## CuAu-ordered AlGaN<sub>2</sub> (No. 115), ε<sub>biax</sub> = -1% in the (001) plane
PBEsol on HSE06 bands + SOC results
remark: doubtful
electron mobility at 300 K (mean over directions): 1009 cm²/(V s)
electron mobility at 300 K (in the strained plane, on average): 1063 cm²/(V s)
experiment: Al0.5Ga0.5N (alloy, P63mc): electron mobility 74 cm²/(V s) (film, 4.4e+18 carriers per cm³, n-type, Si-In co-doped)

## 3C-carborundum, at p = 5 GPa
PBEsol on HSE06 bands + SOC results
electron mobility at 300 K (mean over directions): 2176 cm²/(V s)
hole mobility at 300 K (mean over directions): 162.4 cm²/(V s)
experiment: SiC (F-43m) at ambient pressure: electron mobility 800 cm²/(V s) (295 K, Hall mobility); SiC (β (cubic), F-43m) at ambient pressure: hole mobility 50 cm²/(V s)